Calculated properties

HSEsol run on francium copper aluminum fluoride Fr2CuAlF6 [No. 12] finished: atomic volume = 19.2 A^3/atom
r²SCAN run on La4Pb3 intermetallic [No. 220] finished: atomic volume = 35.0 A^3/atom [experiment: volume 33.81 Å³/atom (diffraction)]
r²SCAN run on titanium copper silicide TiCuSi [No. 189] finished: atomic volume = 13.7 A^3/atom
r²SCAN run on H4SeY2 [No. 166] finished: atomic volume = 12.6 A^3/atom
r²SCAN run on lanthanum palladium zinc silicide La3Pd2Zn2Si4 [No. 71] finished: atomic volume = 20.6 A^3/atom
HSE06+D3 run on Ge2As2S6ClF [P3] finished: atomic volume = 24.2 A^3/atom
r2SCAN+rVV10 run on HfS4Te [No. 12] finished: atomic volume = 23.6 A^3/atom
GFN1-xTB (tight binding) run on CSi3 [No. 115], -0.8% biaxial strain in the (001) plane finished: atomic volume = 15.9 A^3/atom
HSE06+D3 run on AlBr2I [C2/m] finished: atomic volume = 30.9 A^3/atom
r2SCAN+rVV10 run on Ba2ClFO [No. 156] finished: atomic volume = 24.6 A^3/atom
r2SCAN+rVV10 run on H14SiC4N2F6 [No. 2] finished: atomic volume = 7.9 A^3/atom [experiment: volume 8.58 Å³/atom (296 K, diffraction)]
r²SCAN run on CrLi2O6Po [No. 146] finished: atomic volume = 11.2 A^3/atom
SevenNet-0+D3(BJ) (machine-learned potential) run on C5H7Cl2N5 [Pnma] finished: atomic volume = 10.7 A^3/atom [experiment: volume 10.73 Å³/atom (150 K, diffraction)]
GGA-PBEsol run on LaTaO4 (lanthanum orthotantalate) [No. 36], -3% biaxial strain in the (100) plane finished: atomic volume = 12.9 A^3/atom [experiment: unstrained LaTaO4 (Cmc21): volume 13.72 Å³/atom (diffraction)]
PET-OMat-S (machine-learned potential) run on CdHgZn2Te4 [Cm] finished: atomic volume = 32.9 A^3/atom
rMS-RPBEl run on Al4As4GaP [No. 44], at 6 GPa finished: atomic volume = 21.3 A^3/atom